| formula | symmetry | system | method | remark | result | experiment |
|---|---|---|---|---|---|---|
| ZnTa2O6 (zinc tantalate) | Imm2, No. 44 | conduction electrons | HSE06 with spin–orbit coupling | - | Seebeck coefficient at 900 K and a carrier concentration of 1e+18 cm⁻³ -740 μV K⁻¹; Seebeck coefficient at 900 K and a carrier concentration of 1e+19 cm⁻³ -542 μV K⁻¹; Seebeck coefficient at 900 K and a carrier concentration of 1e+20 cm⁻³ -344 μV K⁻¹; Seebeck coefficient at 900 K and a carrier concentration of 1e+21 cm⁻³ -152 μV K⁻¹ | - |
| Pb contact on AlGaN2(0001) | - | - | r2SCAN with HSE06 band edges | this method failed its lab check | Φ_Bn 1.54 eV; Φ_Bp 2.65 eV | - |
| tetragonal BaTiO3 | P4mm | Fe on Ba's site | HSE | By its imaginary polar vibration the perfect crystal would distort at 0 K, and these numbers are for the undistorted form | reorganization energy for hole capture by the q = 0 defect 1.59 eV; average phonon energy for hole capture in charge state 0 47 meV; lower bound on the Huang–Rhys factor S for hole capture in charge state 0 33.8; classical hole capture barrier (q = 0) 0.00 eV | - |
| CrCsTe2 | R3m, No. 160 | biaxially strained by -1% in the (0001) plane | GGA-PBEsol | - | harmonic average of the effective mass of holes over crystal directions 0.492 m0; highest spin magnetic moment among all atomic sites 3.056 μ_B; magnetocrystalline anisotropy energy (MAE, easy axis positive) 0.083 meV/atom; uniaxial magnetocrystalline anisotropy constant K_u (positive for easy axis) 0.436 MJ/m³; local orbital moment on the most magnetic species 0.039 μ_B; energy difference ΔE with respect to the unstrained lattice 1.470 meV/atom | - |
| ordered In0.5Al0.5F2 | P4/mmm, No. 123 | - | r2SCAN shifted to the HSE06 gap | - | index of refraction at 589 nm for light polarized perpendicular to the c-axis 1.88; n_c(589 nm) 1.72 | - |
| Li4Ca(BO3)2 | Pnnm | electrons | HSE06 with spin–orbit coupling | - | maximum S²σ/τ at room temperature 3.5 ×10¹⁰ W/(m K² s); maximum S²σ/τ at 600 K 9.8 ×10¹⁰ W/(m K² s); maximum S²σ/τ at 900 K 18 ×10¹⁰ W/(m K² s) | - |
| CuFeS2 (copper iron sulfide) | I-42d, No. 122 | - | MS2 | - | Fe spin moment 3.29 μ_B | ordered moment = 3.85 μB (chalcopyrite, tetragonal, for Fe, powder neutron diffraction) |
| MgSc3 | Immm, No. 71 | - | r²SCAN | - | σ_abs/V for a small spherical nanoparticle in water at λ = 400–700 nm 26 μm²/μm³; σ_abs/V for a small spherical nanoparticle in water at λ = 700–1350 nm 6.4 μm²/μm³ | - |
| A15 Nb3Pt | Pm-3n | - | r²SCAN | - | average frequency weighted by the Nb partial VDOS 156 cm-1; average frequency weighted by the Pt partial VDOS 95 cm-1 | - |
| IrMgAs | Pnma, No. 62 | - | r²SCAN | - | average net Bader charge per Mg atom 1.65 e; average net Bader charge per Ir atom -1.19 e; average net Bader charge per As atom -0.47 e | - |
| monoclinic zirconia | P2_1/c, No. 14 | vacancy on the Zr sublattice adjacent to a Ti atom occupying a Zr lattice site | HSE | Ti_Zr–v_Zr can rearrange into a lower defect | net spin moment at charge -4 0 μ_B | - |
| PdSrP | I4_1md, No. 109 | -1% [100] uniaxial strain | MACE-MPA-0 (machine-learned potential) | - | energy difference ΔE with respect to the unstrained lattice 0.551 meV/atom; applied uniaxial stress (σ > 0 for tension) -0.795 GPa | - |
| C16H38I2N4O2 | P-1 | - | r2SCAN+rVV10 | - | N 2p orbital occupancy per atom 3.6; occupied N 2p band center relative to the valence band maximum -5.81 eV; I 5p orbital occupancy per atom 5.7; occupied I 5p band center relative to the valence band maximum -0.42 eV | - |
| marcasite-type FeP2 | Pnnm | C on P's site | r2SCAN with HSE06 band edges | further charges may be stable | transition level (0/+2) above E_v 0.77 eV; transition level (0/+2) below E_c 0.80 eV; acceptor level (-1/0) above E_v 0.96 eV; acceptor level (-1/0) below E_c 0.61 eV | - |
| SrSn2As2 | R-3m | - | r2SCAN with spin–orbit coupling | The undoped crystal's own electrons and holes change the coefficient by 10 μV/K or more up to 10¹⁹ per cm³ at 300 K, up to 10²⁰ at 600 K and up to 10²⁰ at 900 K, and the second set's often at heavier doping and lower temperature too. Those values, of which some even have their sign reversed, hang on the gap, and on giving electrons and holes the same relaxation time. r2SCAN usually makes a gap too narrow. HSE06 gives these bands a gap of 0.03 eV | Seebeck coefficient at zero doping and T = 300 K -105 μV K⁻¹; Seebeck coefficient at zero doping and T = 600 K -88 μV K⁻¹; Seebeck coefficient at zero doping and T = 900 K -71 μV K⁻¹ | - |
| AgCuAl | P21/m | (010) surface, 11.0 Å film | r²SCAN | doubtful | density of electronic states g(E) within roughly 0.2 eV on either side of the Fermi level 0.247 states/eV per atom | - |
| TaSr2N3 | C2/c, No. 15 | vacancy on the Ta sublattice, growth conditions giving the lowest defect formation energy | r2SCAN with HSE06 band edges | - | defect formation energy ΔH_D,q (q = -4, E_F = E_V) 14.63 eV; defect formation energy ΔH_D,q (q = -5, E_F = E_V) 17.46 eV | - |
| Pt2RuNi | I4/mmm, No. 139 | - | r²SCAN | - | magnetization M 0.0 μB/atom | - |
| KCeNiS3 | Cmcm | - | r²SCAN | - | V_zz at the K nucleus -0.44 ×10²¹ V/m²; η_Q(K) 0.12; K quadrupolar coupling constant C_Q (absolute value) 0.635 MHz; position of the highest-frequency peak in the potassium NQR spectrum 0.318 MHz; V_zz at the Ni nucleus -14.4 ×10²¹ V/m²; η_Q(Ni) 0.39 | - |
| BaAg2SnTeS3 | P1 | electrons | HSE06 with spin–orbit coupling | - | maximum S²σ/τ at room temperature 8.8 ×10¹⁰ W/(m K² s); maximum S²σ/τ at 600 K 21 ×10¹⁰ W/(m K² s); maximum S²σ/τ at 900 K 28 ×10¹⁰ W/(m K² s) | - |
| Al4RuSc | Pmma, No. 51 | - | r²SCAN | - | unscreened Drude plasma frequency ħω_p 3.88 eV; smallest principal Drude plasma energy ħω_p 3.37 eV; lowest plasmon energy 16.50 eV; plasmonic quality factor −ε_1/ε_2 at 633 nm 0.10; solar absorptance at zero transmittance 44 %; luminous transmittance T_lum for a 10 nm thin film 23 % | - |
| In4La3Sr | P4/mmm, No. 123 | - | r²SCAN | - | spectral width of the hyperbolic regime 0.00 eV; mean imaginary dielectric constant ε₂ due to interband transitions at wavelengths of 800 to 2500 nm 30 | - |
| AgMgP2O7 | C2 | - | r2SCAN and HSE06 | - | peak electromechanical coupling k² of the shear thickness mode 6.9 %; max. e31,f (clamped film) 1.00 C/m²; energy-harvesting figure of merit FOM_max 9.5 GPa | - |
| DyPN2 | Pmmn, No. 59 | - | r2SCAN shifted to the HSE06 gap | 4f levels left out | computed absorption threshold measured from the band-gap energy 1.29 eV; threshold energy for direct absorption of 10 per micrometer 3.07 eV; direct absorption coefficient at 589 nm 0.00 per μm; limiting efficiency of a 0.5-micrometre-thick solar cell based on the direct absorption spectrum 2.3 % | - |
| BiSrO3 | R-3, No. 148 | - | r²SCAN | - | density of states at the Fermi energy including spin-orbit interaction 0.07 per eV per atom | - |
| ScPSe2S2 | P-1, No. 2 | evaluated at temperature T = 600 K | r2SCAN+rVV10 | - | cubic force at classical thermal amplitudes (% of harmonic) 24; % of heat-carrying phonon scattering from 4ph processes 11; 100 × κ_C/(κ_P + κ_C) 16 | - |
| wurtzite ZnO | P63mc | Li on Zn's site next to a vacancy of O | PBE0 | - | transition level (-1/+1) above E_v 2.60 eV | - |
| ordered Mg0.5Hg0.5Se | Cm, No. 8 | - | r2SCAN with spin–orbit coupling | The undoped crystal's own electrons and holes change the coefficient by 10 μV/K or more up to 10¹⁸ per cm³ at 900 K, and the second set's often at heavier doping and lower temperature too. Those values hang on the gap, and on giving electrons and holes the same relaxation time. r2SCAN usually makes a gap too narrow. HSE06 gives these bands a gap of 1.43 eV | intrinsic Seebeck coefficient at 600 K with DOS scattering -835 μV K⁻¹; intrinsic Seebeck coefficient at 900 K with DOS scattering -549 μV K⁻¹ | - |
| In2AgNi2 | - | thin (11-20)-oriented layer, thickness t ≈ 9 Å | r²SCAN | - | density of electronic states g(E) within roughly 0.2 eV on either side of the Fermi level 0.594 states/eV per atom | - |
| NbV3O10 | P1 | - | r²SCAN | - | maximum distance from V to its first-shell neighbors 2.059 angstrom | - |
| Cu2CaSiAs | I4mm, No. 107 | keeping the CaPd2SiAs lattice | HSE | - | density of electronic states g(E) within roughly 0.2 eV on either side of the Fermi level 0.176 states/eV per atom | - |
| FeBiCa2O6 | C2/m, No. 12 | - | r2SCAN+U | - | hull distance 19 meV/atom; mass density 5.86 g/cm3; formation energy with SOC -2.121 eV atom⁻¹ | - |